D022 tantalum trialuminide [I4/mmm] by DFT-PBEsol => cell parameter a 3.830 angstrom, lattice constant c 8.504 angstrom, mass density 6.971 g/cm3, mean nearest-neighbor separation 2.709 angstrom [measured: a = 3.842, c = 8.553 Å (D022), density 7.02 g/cm³ (298 K)]
hafnium silicate [I41/amd] by DFT-PBEsol => cell parameter a 6.561 angstrom, lattice constant c 5.961 angstrom, mass density 7.003 g/cm3, mean nearest-neighbor separation 1.710 angstrom [measured: a = 6.572, c = 5.963 Å (zircon), density 6.976 g/cm³ (hafnon, zircon type, from X-ray cell)]
PbSnI4 [R-3m], +1% biaxial strain in the (0001) plane by rev-vdW-DF2 => cell parameter a 4.572 angstrom, lattice constant c 41.87 angstrom, mass density 5.480 g/cm3, mean nearest-neighbor separation 3.233 angstrom, shortest Sn–neighbor distance in the first coordination shell 3.215 angstrom, longest Sn bond length in the first coordination shell 3.215 angstrom
CoFe6Mn [P4/mmm], P4/mmm ordered phase, 0% dissimilar pairs by DFT-PBE => cell parameter a 5.672 angstrom, lattice constant c 2.827 angstrom, mass density 8.197 g/cm3, mean nearest-neighbor separation 2.450 angstrom
HfTiNbN3 [I4mm] by DFT-r2SCAN => cell parameter a 3.106 angstrom, lattice constant c 13.36 angstrom, mass density 9.310 g/cm3, mean nearest-neighbor separation 2.142 angstrom
HfZr2Nb2N5 [Cm], +1.5% uniaxial strain along [010] by DFT-PBEsol => cell parameter a 10.43 angstrom, length of lattice vector b 3.203 angstrom, lattice constant c 7.754 angstrom, mass density 9.081 g/cm3, mean nearest-neighbor separation 2.191 angstrom, shortest Hf–neighbor distance in the first coordination shell 2.158 angstrom
beta-cristobalite SiO2 [I-42d], +1% biaxial strain in the (001) plane by DFT-PBEsol => cell parameter a 5.052 angstrom, lattice constant c 7.326 angstrom, mass density 2.134 g/cm3, mean nearest-neighbor separation 1.620 angstrom, shortest O–neighbor distance in the first coordination shell 1.620 angstrom, longest O bond length in the first coordination shell 1.620 angstrom [measured: unstrained SiO2 (amorphous, quartz glass): density 2210 kg/m³ (293 K); unstrained SiO2 (β-cristobalite, I-42d): a = 5.07, c = 7.17 Å]
H2TaNbS6 [R3] by PBE+D3(BJ) => cell parameter a 5.774 angstrom, lattice constant c 16.68 angstrom, mass density 4.842 g/cm3, mean nearest-neighbor separation 1.965 angstrom
Ga2IrLi [Fm-3m] by DFT-PBEsol => cell parameter a 6.012 angstrom, mass density 10.35 g/cm3, mean nearest-neighbor separation 2.603 angstrom [measured: a = 6.032 Å (295 K, powder X-ray diffraction)]
hexagonal tungsten carbide by DFT-PBEsol => cell parameter a 2.898 angstrom, lattice constant c 2.827 angstrom, mass density 15.81 g/cm3, mean nearest-neighbor separation 2.191 angstrom, shortest C–neighbor distance in the first coordination shell 2.191 angstrom, longest C bond length in the first coordination shell 2.191 angstrom [measured: a = 2.906, c = 2.837 Å (WC type), density 15.6 g/cm³ (298 K)]
Al2Ti4CN [P-3m1] by DFT-PBEsol => cell parameter a 3.004 angstrom, lattice constant c 13.55 angstrom, mass density 4.255 g/cm3, mean nearest-neighbor separation 2.263 angstrom [measured: Ti2AlC0.5N0.5 (alloy, 211 MAX phase, P63/mmc): density 4.2 g/cm³]
antifluorite potassium telluride by DFT-PBEsol => cell parameter a 8.063 angstrom, mass density 2.607 g/cm3, mean nearest-neighbor separation 3.492 angstrom [measured: a = 8.15 Å (fluorite, X-ray diffraction), density 2.51 g/cm³ (fluorite, X-ray)]
TiZrBa2O6 [Fm-3m] by DFT-r2SCAN => cell parameter a 8.196 angstrom, mass density 6.150 g/cm3, mean nearest-neighbor separation 2.183 angstrom, average distance d_avg from Ba to the 12 nearest atoms 2.898 angstrom
NbTaC2 [P-6m2] by DFT-PBE => cell parameter a 3.146 angstrom, lattice constant c 10.74 angstrom
sodium bifluoride [R-3m] by DFT-r2SCAN (remark: doubtful) => cell parameter a 3.397 angstrom [measured: a = 3.468, c = 13.76 Å (298 K, X-ray powder diffraction with a tungsten internal standard)]
tetragonal lanthanum dicarbide by DFT-PBEsol => cell parameter a 3.890 angstrom, lattice constant c 6.528 angstrom, mass density 5.476 g/cm3, mean nearest-neighbor separation 1.736 angstrom [measured: a = 3.934, c = 6.572 Å (diffraction), density 5.29 g/cm³ (tetragonal, 298 K)]
2H-tin disulfide, (0001) biaxial strain, ε = -0.5% by PBE+D3(BJ) => cell parameter a 3.655 angstrom, lattice constant c 5.819 angstrom, mass density 4.511 g/cm3, mean nearest-neighbor separation 2.581 angstrom, shortest S–neighbor distance in the first coordination shell 2.581 angstrom, longest S bond length in the first coordination shell 2.581 angstrom [measured: unstrained SnS2 (hexagonal, P-3m1): a = 3.65, c = 5.88 Å, density 4.5 g/cm³]
half-Heusler lithium zinc arsenide [F-43m], at a pressure of 8 GPa by DFT-PBEsol => cell parameter a 5.687 angstrom, mass density 5.318 g/cm3, mean nearest-neighbor separation 2.462 angstrom, shortest Zn–neighbor distance in the first coordination shell 2.462 angstrom, longest Zn bond length in the first coordination shell 2.462 angstrom, ΔV/V_0 -9.896 % [measured: LiZnAs (zincblende, F-43m) at ambient pressure: density 4.58 g/cm³; LiZnAs (C1, F-43m) at ambient pressure: a = 5.91 Å]
CuAu-ordered GaAlN2 [P-4m2], +1% biaxial strain in the (001) plane by DFT-PBEsol => cell parameter a 3.175 angstrom, lattice constant c 4.377 angstrom, mass density 4.695 g/cm3, mean nearest-neighbor separation 1.915 angstrom, shortest Ga–neighbor distance in the first coordination shell 1.955 angstrom, longest Ga bond length in the first coordination shell 1.955 angstrom
W3Ta [Cmmm] by DFT-PBEsol => cell parameter a 3.179 angstrom, length of lattice vector b 4.510 angstrom, lattice constant c 8.992 angstrom, mass density 18.87 g/cm3, mean nearest-neighbor separation 2.728 angstrom
thortveitite (scandium disilicate) by DFT-PBEsol => cell parameter a 6.486 angstrom, length of lattice vector b 8.502 angstrom, lattice constant c 4.702 angstrom, mass density 3.387 g/cm3, mean nearest-neighbor separation 1.715 angstrom, β angle of the conventional unit cell 102.6 ° [measured: a = 6.503, b = 8.498, c = 4.682 Å (structure refinement, on the paper's own axes), density 3.39 g/cm³]
gamma-CuTi-type AgTi, Li dopant on an Ag site, 1/16 substitution by DFT-PBEsol => cell parameter a 2.865 angstrom, lattice constant c 8.056 angstrom, mean dopant-site bond length (CN = 12) 2.877 angstrom, volume change per atom -0.313 %
lutetium nitride [I4/mmm], Hf dopant on a Lu site, 25% Hf doping, -0.8% biaxial strain in the (001) plane by DFT-PBEsol => cell parameter a 3.296 angstrom, lattice constant c 4.619 angstrom, mean dopant-site bond length (CN = 6) 2.299 angstrom, volume change per atom -2.016 %
NbTa2N3 [R32] by DFT-r2SCAN => cell parameter a 5.100 angstrom, lattice constant c 8.653 angstrom, mass density 12.70 g/cm3, mean nearest-neighbor separation 2.223 angstrom, shortest N–neighbor distance in the first coordination shell 2.221 angstrom, longest N bond length in the first coordination shell 2.235 angstrom
half-Heusler niobium iron antimonide, at a pressure of 6 GPa by DFT-PBEsol => cell parameter a 5.828 angstrom, mass density 9.075 g/cm3, mean nearest-neighbor separation 2.524 angstrom, shortest Sb–neighbor distance in the first coordination shell 2.524 angstrom, longest Sb bond length in the first coordination shell 2.524 angstrom, ΔV/V_0 -2.989 % [measured: NbFeSb (F-43m) at ambient pressure: a = 5.956 Å (300 K, powder XRD)]
rutile ruthenium dioxide, under uniaxial strain of -0.5% in the [001] direction by DFT-PBEsol => cell parameter a 4.475 angstrom, lattice constant c 3.076 angstrom, mass density 7.175 g/cm3, mean nearest-neighbor separation 1.934 angstrom, shortest O–neighbor distance in the first coordination shell 1.934 angstrom, longest O bond length in the first coordination shell 1.970 angstrom [measured: unstrained RuO2 (P42/mnm): a = 4.49, c = 3.106 Å; unstrained RuO2 (rutile, P42/mnm): density 6.97 g/cm³]
GeSi3 [R3m], C substituting for Ge, under +1.5% of biaxial strain in the (0001) plane ({111} on the underlying cubic axes), 1 in 7 by DFT-PBEsol => cell parameter a 3.938 angstrom, lattice constant c 18.47 angstrom, mean dopant-site bond length (CN = 4) 2.009 angstrom, volume change per atom -2.438 %
rock-salt zirconium carbide by DFT-PBEsol => cell parameter a 4.669 angstrom, mass density 6.737 g/cm3, mean nearest-neighbor separation 2.334 angstrom [measured: a = 4.703 Å (B1 (NaCl), 298 K), density 6.63 g/cm³ (298 K)]
sodium oxide [Pnma], under uniaxial strain of +1% in the [100] direction by DFT-PBE => cell parameter a 6.188 angstrom, length of lattice vector b 3.748 angstrom, lattice constant c 7.124 angstrom, mass density 2.492 g/cm3, mean nearest-neighbor separation 2.372 angstrom, shortest Na–neighbor distance in the first coordination shell 2.364 angstrom [measured: unstrained Na2O (Fm-3m): density 2.36 g/cm³]
tetragonal TlInSe2 [I4/mcm] by DFT-PBEsol => cell parameter a 7.987 angstrom, lattice constant c 6.814 angstrom, mass density 7.290 g/cm3, mean nearest-neighbor separation 2.817 angstrom [measured: a = 8.075, c = 6.847 Å (diffraction), density 7.18 g/cm³ (tetragonal, single crystal, 293 K)]
zinc selenide, at a pressure of 1 GPa by DFT-PBEsol => cell parameter a 5.602 angstrom, mass density 5.453 g/cm3, mean nearest-neighbor separation 2.426 angstrom, shortest Zn–neighbor distance in the first coordination shell 2.426 angstrom, longest Zn bond length in the first coordination shell 2.426 angstrom, ΔV/V_0 -1.450 % [measured: ZnSe (F-43m) at ambient pressure: density 5.27 g/cm³ (Irtran 4); ZnSe (cubic, F-43m) at ambient pressure: a = 5.668 Å (300 K)]
Cs2AgBiBr6 [Fm-3m] by DFT-r2SCAN => cell parameter a 11.34 angstrom, mass density 4.838 g/cm3, mean nearest-neighbor separation 3.057 angstrom [measured: a = 11.27 Å (cubic double perovskite, single crystal, single-crystal X-ray diffraction)]